Computed values

Compound  Symmetry  Case  Theory  Computed bandgap [eV]  measured
HfGe  P21/m  -  HSE06 hybrid DFT  0.00  HfGe (Pnma): band gap = 0 eV (metallic, no gap)
HfGeN2O  Cc, no. 9  -1% (001) biaxial strain  evGW0@PBEsol  5.04  -
ZnGa2GeN4  Pmn21  -  HSE06 hybrid DFT  3.23  ZnGa2GeN4 (alloy, P63mc): band gap = 3.02 eV
Mg2CdAs2  P3m1  -  HSE06 hybrid DFT  0.97  -
KCu2VSe4  Ama2  -  an optimally tuned hybrid with spin-orbit coupling  1.98  -
Fe2SiSe  Cmcm  -  HSE06 hybrid DFT  0.00  -
BiSc2Se5  R-3m, no. 166  -  r2SCAN+rVV10  0.00  -
Rb2ZnGeSe4  I-42m, no. 121  -2% (100) biaxial strain  HSE06 hybrid DFT  2.67  -